Simulation summary

r²SCAN predicts that Al<sub>2</sub>SnGeP<sub>4</sub> [Amm2] (0% unlike-species pairs, Amm2 ordering) has an E<sub>f</sub> of -0.22 eV/atom.
r2SCAN+U predicts that Ti<sub>3</sub>MgO<sub>4</sub> [C2/m] has an E<sub>f</sub> of -2.66 eV/atom.
r²SCAN gives ZrRh6Ge3P [P-6m2] an E<sub>f</sub> of -0.74 eV/atom.
r²SCAN predicts that GaIn2BP4 [Pm] has an E<sub>f</sub> of -0.25 eV/atom.
r2SCAN+rVV10 gives In2Ga7AlAs10 [P1] an E<sub>f</sub> of -0.43 eV/atom.
r²SCAN predicts that Mn4PAs3 [Pm] (remark: doubtful: it includes the strain energy of another functional's geometry) has an E<sub>f</sub> of -0.29 eV/atom.
In experiments on Sr2PbO4 (Pbam), the formation enthalpy is -1565 kJ/mol (powder, 298.15 K, isoperibol solution calorimetry in 6M HCl). r²SCAN predicts that Sr<sub>2</sub>PbO<sub>4</sub> (strontium orthoplumbate) [Pbam] has an E<sub>f</sub> of -2.27 eV/atom.
RPBE gives danburite (CaSi<sub>2</sub>B<sub>2</sub>O<sub>8</sub>) an E<sub>f</sub> of -2.59 eV/atom.
HSE06 gives PdVS<sub>2</sub> [P-6m2] an E<sub>f</sub> of -0.87 eV/atom.
PBEsol+D3(BJ) predicts that ZnCu<sub>2</sub>SiSTe<sub>3</sub> [Cm] (remark: doubtful: it includes the strain energy of another functional's geometry) has an E<sub>f</sub> of -0.16 eV/atom.
r²SCAN gives VTl<sub>2</sub>LiO<sub>4</sub> [Cmc2<sub>1</sub>] an E<sub>f</sub> of -1.93 eV/atom.
MS0 gives ZrIn<sub>2</sub>F<sub>6</sub> [P-3m1] (remark: doubtful: it includes the strain energy of another functional's geometry) an E<sub>f</sub> of -2.79 eV/atom.